First-principles data

r2SCAN gives the (100) surface of GdIr2 in Fd-3m (ending in 2 Ir over Gd) a work function of 4.7 eV. r2SCAN+rVV10 predicts that vanadia in No. 62 has an elastic constant (C11) of 30.1 GPa, an elastic constant (C12) of 17.5 GPa, an elastic constant (C13) of 11.1 GPa, an elastic constant (C22) of 92.6 GPa, an elastic constant (C23) of 28.3 GPa and an elastic constant (C33) of 34.9 GPa. r2SCAN predicts that silver metaborate in No. 9 has a shear modulus of 11.1 GPa, a Young's modulus of 28.9 GPa, a Poisson ratio of 0.30, a density of 4.38 g/cm³, a hydrostatic bulk modulus of 10.1 GPa and a universal anisotropy index of 17. r2SCAN gives hexagonal epsilon-niobium mononitride a net magnetic moment of 0.0 μB/atom. PBEsol gives rock-salt magnesium sulphide in No. 225 a volume of 17 Å³/atom. In the lab, it shows a volume of 17.61 Å³/atom (diffraction). r2SCAN+rVV10 predicts that SrScSb in No. 129 has a mean Bader charge (Sr) of 1.28 e, a mean Bader charge (Sc) of 1.00 e and a mean Bader charge (Sb) of -2.28 e. r2SCAN predicts that Gd<sub>3</sub>RuO<sub>6</sub> in No. 14 (remark: the magnetic order is undecided) has a largest atomic moment of 6.85 μB, a magnetisation of 0.71 T and a lead of parallel spins over the best other order of -3 meV per magnetic atom. r2SCAN + SOC predicts that free carriers (electrons) in LuAP in No. 74 has a highest power factor over relaxation time (300 K) of 3.6 ×10¹⁰ W/(m K² s), a highest power factor over relaxation time (600 K) of 10 ×10¹⁰ W/(m K² s) and a highest power factor over relaxation time (900 K) of 18 ×10¹⁰ W/(m K² s). r2SCAN+U gives Mg<sub>2</sub>FeSbO<sub>6</sub> in No. 146 a Curie Weiss temperature of -37 K. r2SCAN gives Pd<sub>4</sub>AgBi in No. 12 a formation energy of -0.2 eV/atom. HSE12s gives HfRh5 in Cmmm (+1% biaxial strain in the (001) plane, other dimensions held) a density of states within about 0.2 eV of the Fermi level of 0.692 states/eV per atom, an energy relative to the unstrained cell of 5.161 meV/atom and a mean in-plane stress, positive in tension of 5.516 GPa. SG4 predicts that a silver substitutional on lithium (Ag<sub>Li</sub>) (next to 6 Cl) in Li<sub>4</sub>Cl<sub>3</sub>Br in No. 221 (substituted fraction x = 1/16) has a calculated widest gap near the Fermi level of 4.142 eV and a calculated gap between filled and empty levels of 4.142 eV.